{"compound": "CaMg2RuH8", "space_group": "P-3m1, no. 164", "method": "r²SCAN", "calculated band gap [eV]": 2.98}
{"compound": "CaNi2Ge2", "space_group": "I4/mmm, no. 139", "method": "HISS", "calculated band gap [eV]": 0.00}
{"compound": "CdPbSeTe", "space_group": "P4/nmm, no. 129", "system": "under an applied pressure of 3 GPa", "method": "MS-B86bl", "calculated band gap [eV]": 0.00}
{"compound": "Zn3CdSSe2Te", "space_group": "Cm", "method": "GW (G0W0 from HSE06)", "calculated band gap [eV]": 2.24}
{"compound": "Rb3TlPu2O9", "space_group": "P-3m1, no. 164", "method": "HSE", "calculated band gap [eV]": 1.77}
{"compound": "ZrSn2S3Se3", "space_group": "P3m1, no. 156", "system": "under uniaxial strain of +1.5% in the [11-20] direction", "method": "HSE06+D3(BJ)", "calculated band gap [eV]": 1.23}
{"compound": "LiInTe2", "space_group": "Pmc21", "method": "HSE", "calculated band gap [eV]": 1.81, "expt.": "LiInTe2 (chalcopyrite, I-42d): band gap 1.46 eV"}
{"compound": "In7Zn2", "space_group": "P-31m, no. 162", "system": "same cell size and shape as In7Pb2", "method": "HSE12s", "calculated band gap [eV]": 0.00}
{"compound": "VIr2Zn", "space_group": "P4/mmm, no. 123", "system": "-2% isotropic strain within the (001) plane", "method": "r²SCAN+rVV10", "calculated band gap [eV]": 0.00}
{"compound": "Ta5Nb5Ru2", "space_group": "P2/m", "system": "1 + 1 superlattice", "method": "SCAN+rVV10", "calculated band gap [eV]": 0.00}
{"compound": "GaP0.077N0.923", "space_group": "F-43m, no. 216", "system": "random alloy", "method": "HSE", "calculated band gap [eV]": 2.07}
{"compound": "K3Ca2MoO6", "space_group": "C2/m, no. 12", "method": "HSE", "calculated band gap [eV]": 2.02}
{"compound": "AgGa2Te4", "space_group": "P-42m", "method": "r²SCAN+rVV10", "calculated band gap [eV]": 0.00}
{"compound": "Rb6PdSn2", "space_group": "R-3m, no. 166", "method": "r²SCAN", "calculated band gap [eV]": 0.00}
{"compound": "Ca5Si2N6", "space_group": "C2/c, no. 15", "method": "GW (G0W0 from r²SCAN)", "calculated band gap [eV]": 3.77}
{"compound": "ZnP2", "space_group": "Pna2_1, no. 33", "system": "under an applied pressure of 10 GPa", "method": "HSE", "calculated band gap [eV]": 2.10, "expt.": "ZnP2 (P41212) at ambient pressure: band gap 2.14 eV (300 K, indirect absorption edge)"}
{"compound": "Cs2PdI2Br2", "space_group": "Pmm2, no. 25", "method": "HSE", "calculated band gap [eV]": 2.10}
{"compound": "FePd8In2", "space_group": "Immm", "method": "HSE", "calculated band gap [eV]": 0.00}
{"compound": "TaSi3Ge4", "space_group": "R3m", "method": "HSE", "calculated band gap [eV]": 0.00}
{"compound": "GdAuAl4Ge2", "space_group": "R-3m, no. 166", "method": "r²SCAN", "calculated band gap [eV]": 0.00}
{"compound": "Fr2ICl", "space_group": "R-3m, no. 166", "method": "HSE", "calculated band gap [eV]": 4.61}
{"compound": "PdRuF6", "space_group": "P-31c, no. 163", "method": "HSE", "calculated band gap [eV]": 2.29}
{"compound": "NbW2S5Te", "space_group": "Cm, no. 8", "system": "-1.5% isotropic strain within the (010) plane", "method": "GFN1-xTB (tight binding)", "calculated band gap [eV]": 0.00}
{"compound": "LaBiO4", "space_group": "C2/c", "method": "r²SCAN", "calculated band gap [eV]": 1.45}
{"compound": "HgCdSTe", "space_group": "R3m", "system": "-2% biaxial strain in the (0001) plane", "method": "SG4", "calculated band gap [eV]": 0.00}
{"compound": "MgNi6Ga", "space_group": "P4/mmm, no. 123", "method": "r²SCAN", "calculated band gap [eV]": 0.00}
{"compound": "BaLaKS3", "space_group": "Cmcm, no. 63", "method": "B3LYP", "remark": "doubtful: the cell's symmetry or starting geometry may have kept it from a lower structure", "calculated band gap [eV]": 3.20}
{"compound": "TaPd6Cu5", "system": "(010) film, thickness ≈ 12 Å, indexed as {110} in the underlying tetragonal cell, Ag substituted for the outermost Cu", "method": "HISS", "calculated band gap [eV]": 0.00}
{"compound": "LiAuGa2S4", "space_group": "I-4, no. 82", "method": "HSE", "calculated band gap [eV]": 2.53}
{"compound": "BaCa5Zn4", "space_group": "P4/mmm, no. 123", "method": "r²SCAN", "calculated band gap [eV]": 0.00}
{"compound": "Rh3Ni", "space_group": "P-6m2, no. 187", "method": "HSE", "remark": "not the ground state; doubtful", "calculated band gap [eV]": 0.00}
{"compound": "SrSb4O6Br2", "space_group": "I4/mmm, no. 139", "system": "+1.5% (001) biaxial strain, out-of-plane dimension fixed", "method": "HSE06+D3", "calculated band gap [eV]": 0.85}